Simulation summary

Compound & Symmetry & System & Functional & Result & measured \\
\hline
fluorite-type SrF₂ & - & Pnma symmetry before optimization & DFT (PBEsol) & average linear thermal expansion coefficient at 300 K 18.05 10⁻⁶/K; thermodynamic Grüneisen parameter γth at 300 K 1.700; Cp(300 K) 69.84 J/(mol K) & linear thermal expansion coefficient = 18 10⁻⁶/K (fluorite, 300 K), Grüneisen parameter = 1.62 (298 K, from thermal expansion, thermal and elastic data), heat capacity = 69.9 J/(mol K) (295 K) \\
scheelite-type BaWO₄ & I4₁/a, no. 88 & - & DFT (PBEsol) & average linear thermal expansion coefficient at 300 K 12.04 10⁻⁶/K; thermodynamic Grüneisen parameter γth at 300 K 1.147; Cp(300 K) 118.20 J/(mol K); 298.15 K entropy 156.06 J/(mol K) & linear thermal expansion coefficient = 35.11 10⁻⁶/K (single crystal, along c, 303.15 to 1423.15 K, dilatometry), heat capacity = 133.8 J/(mol K) (298 K), standard entropy = 154.1 J/(mol K) (298 K) \\